[DFT (r2SCAN)] Ga5Al2P4Sb3 [R3m, No. 160], under biaxial strain of -1.2% in the (10-10) plane: lattice parameter along the a axis = 4.083 Å, unit-cell parameter c = 69.30 Å, density = 4.485 g/cm^3, mean NN distance = 2.419 Å, shortest bond length from Sb to its first coordination sphere = 2.557 Å, longest center-to-vertex distance in the Sb coordination polyhedron = 2.632 Å
[DFT (r2SCAN)] NbC6 [R-3m], (0001) surface (remark: perhaps lowered by a distortion): γ_surf = 0.58 J m⁻²
[DFT (r2SCAN)] MgPt2Ag [P4/mmm, No. 123]: Pt 5d orbital occupancy per atom = 9.3, occupied Pt 5d band center relative to the Fermi level = -2.64 eV, Ag 4d orbital occupancy per atom = 9.8, occupied Ag 4d band center relative to the Fermi level = -4.70 eV
[r2SCAN+rVV10] Rb2MoO2S2 [C2/c, No. 15]: energy above the convex hull = 0.0 meV per atom, cohesive energy Ec = 4.52 eV atom⁻¹, density = 3.51 g/cm^3
[DFT (r2SCAN)] Ir2In2Sn [Pcca]: density = 12.45 g/cm^3, E_compound − E_competing phases = 87 meV per atom, cohesive energy Ec = 4.63 eV atom⁻¹, density of states at the Fermi level = 0.14 per eV per atom
[DFT (r2SCAN)] YSc2N3 [P-3m1, No. 164], neutral yttrium vacancy, periodic cell with 24 atoms: mean outward displacement of first-shell atoms from the defect site = 0.140 Å, maximum change in position of a host atom = 0.144 Å
[DFT (r2SCAN)] BaFe4B4 [P4_2/n, No. 86]: avg. Bader charge (Ba) = 1.17 e, avg. Bader charge (Fe) = 0.37 e, avg. Bader charge (B) = -0.67 e
[r2SCAN + spin-orbit coupling] NaAuSe2 [P21/c], holes (remark: The undoped crystal's own electrons and holes change the coefficient by 10 μV/K or more up to 10¹⁹ per cm³ at 900 K, and the second set's often at heavier doping and lower temperature too. Those values hang on the gap, and on giving electrons and holes the same relaxation time. r2SCAN usually makes a gap too narrow. HSE06 gives these bands a gap of 1.56 eV): Seebeck coefficient (1e+18 cm⁻³ doping, 600 K) = 742 μV/K, Seebeck coefficient (1e+19 cm⁻³ doping, 600 K) = 544 μV/K, Seebeck coefficient (1e+20 cm⁻³ doping, 600 K) = 348 μV/K, Seebeck coefficient (1e+21 cm⁻³ doping, 600 K) = 166 μV/K
[GW (G0W0@r2SCAN)] Sr3MgNb2O9 [P-3m1, No. 164]: calculated smallest valence-to-conduction band separation at the same k-point = 5.06 eV, quasiparticle renormalization factor Z at the VBM = 0.76, CBM quasiparticle weight Z = 0.80, calculated E_gap with SO coupling = 4.82 eV, calculated lowest direct energy gap with spin–orbit effects = 5.04 eV
[DFT (r2SCAN)] Mg8Cu2Ag [C2/m]: heat of formation = -0.04 eV atom⁻¹
[DFT (r2SCAN)] V0.75Mo2.25Si [Pm-3n], random alloy: mixing energy per atom (ΔE_mix) = -48.8 meV per atom, solid-solution interaction parameter W = -0.347 eV per shared site, net spin magnetic moment per atom = 0.00 Bohr magnetons per atom, density = 8.30 g/cm^3, relative volume deviation from Vegard's law = 0.0 %
[DFT-PBEsol] C15 NbCo2, uniaxial strain ∥ [001]: -1.5%: mean atomic volume = 12.1 A^3/atom; vs experiment: unstrained NbCo2 (Fd-3m): volume = 12.95 Å³/atom (diffraction)